{"formula": "SrCdHf₂N₄", "sg": "#166", "xc": "r²SCAN+rVV10", "B0 [GPa]": 185}
{"formula": "Ca2HfTiO6", "sg": "P21/c", "xc": "r2SCAN meta-GGA", "B0 [GPa]": 180}
{"formula": "CsTi12B6O6N6", "sg": "P-62m", "xc": "r²SCAN+rVV10", "B0 [GPa]": 124}
{"formula": "titanium(III) nitride", "sg": "#216", "xc": "r2SCAN meta-GGA", "B0 [GPa]": 215, "experimental value": "TiN (Fm-3m): bulk modulus = 282 GPa (powder, radial X-ray diffraction in a diamond-anvil cell at 54.7 degrees)"}